First-principles data

Ca₂Ni₆Cu₃Ag (space group #44), uniaxial [001] strain of +0.75% by SOGGA → volume per atom 14 Å³/atom
Sc₂Ti₂O₇ (space group #12) by PET-OMAD-S (machine-learned potential) → volume per atom 13 Å³/atom
Na₂CuAs (space group #63) by PET-OMat-S (machine-learned potential) → volume per atom 21 Å³/atom
Pb₂CdSnSe₄ (space group #160) by optB88-vdW → volume per atom 28 Å³/atom
MnO₂ (space group #166) by r2SCAN+U+rVV10 → volume per atom 12 Å³/atom [observed: MnO2 (P42/mnm): volume 9.25 Å³/atom (diffraction)]
cubic perovskite CsHgF3 (space group Pm-3m) by PBEsol+D3(BJ) → volume per atom 18 Å³/atom [observed: volume 19.09 Å³/atom (diffraction)]
K₂AcUSe₄ (space group #10) by r2SCAN+rVV10 → volume per atom 32 Å³/atom
NbRh₃ (space group #221) by HSE06+D3 → volume per atom 14 Å³/atom [observed: volume 14.43 Å³/atom (diffraction)]
C₁₅H₁₄N₂O₃ (space group #9) by r2SCAN+rVV10 → volume per atom 9 Å³/atom
Ta₄W₃Ru (space group #229) by r2SCAN meta-GGA → volume per atom 16 Å³/atom
MgGaAlS3Te (space group P1) by PET-OMAD-S+D3(BJ) (machine-learned potential) → volume per atom 23 Å³/atom
CsTaTeO₆ (space group #149) by r2SCAN meta-GGA → volume per atom 18 Å³/atom
VSn₃Se₈ (space group #164) by r2SCAN+D3(BJ) → volume per atom 25 Å³/atom
PrPdSn (space group #189) by SevenNet-l3i5 (machine-learned potential) → volume per atom 24 Å³/atom [observed: PrPdSn (Pnma): volume 23.26 Å³/atom (diffraction)]
Ca7CuMg16F48 (space group C2/m) by r2SCAN0 → volume per atom 13 Å³/atom
Ta₃Pt (space group #223) by TM → volume per atom 17 Å³/atom